| compound | space group | case | method | result | observed |
|---|---|---|---|---|---|
| BaGaAlTe₄ | No. 125 | - | r2SCAN+rVV10 | bulk modulus 26 GPa | - |
| YInSe₃ | No. 160 | - | r2SCAN+rVV10 | mean Bader basin volume (Y) 15.2 Å³; mean Bader basin volume (In) 21.1 Å³; mean Bader basin volume (Se) 36.1 Å³ | - |
| La₂FeRhGe₄ | No. 38 | - | DFT (r2SCAN) | shear modulus 45.2 GPa; Young's modulus 117 GPa; Poisson ratio 0.29; density 7.39 g/cm³; hydrostatic bulk modulus 93.8 GPa; universal anisotropy index 0.21 | - |
| Si₁₋ₓGeₓ (x = 0.40625)/germanium heterojunction on Si(001) | - | - | HSE06 with spin–orbit coupling | electron barrier from the first layer into the second 0.255 eV; hole barrier from the first layer into the second -0.631 eV; computed first layer's gap 0.831 eV; computed second layer's gap 0.455 eV | - |
| Hf₂CoIrSb₂ | No. 6 | - | DFT (r2SCAN) | energy above hull 19 meV/atom; cohesive energy 5.79 eV/atom; density 12.02 g/cm³; formation energy with spin-orbit coupling -0.845 eV/atom | - |
| manganese metagermanate ilmenite | - | - | vdW-DF2 | volume 11.3 Å³/atom | MnGeO3 (Pbca): volume = 12.07 Å³/atom (diffraction) |
| ZrNbMo₂SiGe | No. 6 | 1/1 superlattice | PET-MAD-S 1.6 (machine-learned potential) | shear modulus (Hill average) 95.04 GPa; Young's modulus (Hill average) 239.4 GPa; highest zone-centre vibration of the computed cell 389.5 cm⁻¹; Poisson's ratio (Hill average) 0.260; longitudinal speed of sound in a polycrystal 6.055 km/s; transverse speed of sound in a polycrystal 3.450 km/s | - |
| Ba₂AuO₃ | No. 12 | - | r2SCAN with independent particles and HSE06's gap, at 589 nm | birefringence at 589 nm, if that lies below the direct gap 0.754; refractive index at 589 nm, if that lies below the direct gap 2.49 | - |